{"formula": "tetragonal ordered Sc0.5In0.5N", "sg": "P-4m2", "xc": "PET-MAD-S 1.6 (machine-learned potential)", "enthalpy of formation [eV per atom]": -1.0}
{"formula": "cubic BaCd intermetallic", "sg": "Pm-3m", "xc": "PBE", "average DOS within approximately ±0.2 eV of the Fermi level [states/eV per atom]": 0.736, "⟨vF⟩ [10⁵ m/s]": 6.111}
{"formula": "rock-salt SnSb", "sg": "Fm-3m", "xc": "PBEsol", "remark": "doubtful", "average linear thermal expansion coefficient at 300 K [10⁻⁶/K]": 16.87, "lab value": "SnSb (phase not stated): linear thermal expansion coefficient 15.8 10⁻⁶/K (298 K)"}
{"formula": "tetragonal Ca2La2Sb2O", "sg": "I4/mmm", "xc": "r2SCAN+rVV10", "shear modulus [GPa]": 33, "modulus of elasticity [GPa]": 83}
{"formula": "TiRu2", "sg": "I4/mcm", "xc": "SevenNet-l3i5 (machine-learned potential)", "mean atomic volume [Å³ per atom]": 15}
{"formula": "trigonal Cd2AsCl", "sg": "P3m1", "xc": "LDA", "minimum optical phonon frequency ω_min at the Γ point (imaginary modes negative) [cm⁻¹]": 27.61}
{"formula": "trigonal CoAsO4", "sg": "P3_121", "xc": "HSE06", "magnetic moment per atom [μB/atom]": 0.2}
{"formula": "hexagonal sodium arsenide (Na3As)", "sg": "P6_3/mmc", "xc": "r2SCAN", "density [g cm⁻³]": 2.42, "E_hull (compound itself excluded from the hull) [meV/atom]": -243, "cohesive energy [eV per atom]": 2.08, "lab value": "density 2.37 g/cm³ (X-ray density)"}
{"formula": "D022 TaAl3", "xc": "PET-OMat-S (machine-learned potential)", "mean atomic volume [Å³ per atom]": 16, "lab value": "volume 15.75 Å³/atom (293 K, diffraction)"}
{"formula": "tetragonal uranium chromium silicide (U4CrSi3)", "sg": "I4/mcm", "xc": "r2SCAN", "remark": "the magnetic order is undecided", "magnetic moment per atom [μB/atom]": 0.0}
{"formula": "AuCl", "sg": "Cmme", "xc": "HSE06", "calculated direct gap Eg^dir [eV]": 3.02}
{"formula": "Hf4ZrH5", "sg": "P42/m", "case": "element: H", "xc": "a learned potential, harmonic, on a structure that the potential relaxed and DFT didn't", "frequency of the softest zone-centre optic mode with a machine-learning interatomic potential (negative when imaginary) [cm⁻¹]": 88, "ω_max(Γ) (MLIP, no LO-TO splitting) [cm⁻¹]": 1384, "lowest vibrational wavenumber among modes that double the unit cell (machine-learned force field, negative when imaginary) [cm⁻¹]": 50, "imaginary soft-mode frequency from an ML potential (most negative value, 0 if none) [cm⁻¹]": 0, "upper limit of the phonon spectrum predicted by an ML potential [cm⁻¹]": 1394, "mean phonon frequency ⟨ω⟩ (MLIP) [cm⁻¹]": 712}
{"formula": "tetragonal TiRuAl intermetallic", "sg": "I4mm", "xc": "r2SCAN", "elastic modulus C12 [GPa]": 106.1, "elastic modulus C13 [GPa]": 134.1, "elastic modulus C33 [GPa]": 216.9, "elastic modulus C44 [GPa]": 105.5, "maximum local spin moment [Bohr magnetons]": 0.579, "Drude ħω_p (rms average over x, y and z) [eV]": 2.317}
{"formula": "RbSrBi", "sg": "F-43m", "xc": "r2SCAN", "calculated band-gap energy [eV]": 1.0}
{"formula": "orthorhombic lutetium magnesium fluoride (LuMgF5)", "sg": "Pmma", "xc": "HSE06", "calculated direct gap Eg^dir [eV]": 8.00}
{"formula": "rhombohedral cobalt platinum fluoride (CoPtF6)", "sg": "R-3", "xc": "r2SCAN+U", "largest atom-resolved magnetic moment [Bohr magnetons]": 2.64, "magnetization [T]": 0.35, "energetic preference for ferromagnetism over the lowest-lying alternative ordering [meV per magnetic atom]": 1}